| crystal | space group | theory | remark | result | experiment |
|---|---|---|---|---|---|
| trigonal CoTeBr | P3m1, #156 | rev-vdW-DF2 | - | C33 27.13 GPa; C44 6.72 GPa; isotropic Poisson ratio (VRH) 0.289 | - |
| tetragonal CaNiZnSi2 (calcium nickel zinc silicide) | I-4m2, #119 | PBEsol | - | C33 195.5 GPa; C44 64.29 GPa; isotropic Poisson ratio (VRH) 0.260; polycrystalline P-wave velocity 6.248 km/s; isotropic aggregate VS 3.558 km/s; Debye temperature ΘD from the average sound velocity 468.9 K | - |
| tetragonal intermetallic LaAgBi2 | P4/nmm, #129 | N12 | doubtful: it relaxed to a cell whose proportions differ from the given one's by over 8% | C33 74.22 GPa; C44 37.17 GPa; isotropic Poisson ratio (VRH) 0.275; polycrystalline P-wave velocity 3.180 km/s; isotropic aggregate VS 1.771 km/s; Debye temperature ΘD from the average sound velocity 194.7 K | - |
| tetragonal intermetallic IrTiCu6 | P4/mmm, #123 | PBEsol | - | C33 198.7 GPa; C44 87.11 GPa; isotropic Poisson ratio (VRH) 0.383; polycrystalline P-wave velocity 4.825 km/s; isotropic aggregate VS 2.101 km/s; Debye temperature ΘD from the average sound velocity 305.5 K | - |
| tetragonal intermetallic BaRhIrGa2 | I-4m2, #119 | SG4 | - | C33 92.49 GPa; C44 41.78 GPa; isotropic Poisson ratio (VRH) 0.269; polycrystalline P-wave velocity 3.770 km/s; isotropic aggregate VS 2.118 km/s; Debye temperature ΘD from the average sound velocity 259.7 K | - |
| tetragonal ZrTi4N5 (zirconium titanium nitride) | I4/mmm, #139 | PBEsol | - | C33 589.4 GPa; C44 155.0 GPa; isotropic Poisson ratio (VRH) 0.234; polycrystalline P-wave velocity 9.468 km/s; isotropic aggregate VS 5.577 km/s; Debye temperature ΘD from the average sound velocity 857.3 K | - |
| AlB2-type CrB2 | P6/mmm | r2SCAN | - | C33 400 GPa; C44 146 GPa; C66 263 GPa | C33 343.3 GPa (single crystal, 300 K, rectangular parallelepiped resonance), C44 143.1 GPa (single crystal, 300 K, rectangular parallelepiped resonance), C66 233.2 GPa (single crystal, 300 K, rectangular parallelepiped resonance) |
| hexagonal intermetallic VNiGa | P6_3/mmc, #194 | PBEsol | - | C33 275.5 GPa; C44 54.64 GPa; isotropic Poisson ratio (VRH) 0.322; polycrystalline P-wave velocity 5.999 km/s; isotropic aggregate VS 3.072 km/s; Debye temperature ΘD from the average sound velocity 443.3 K | - |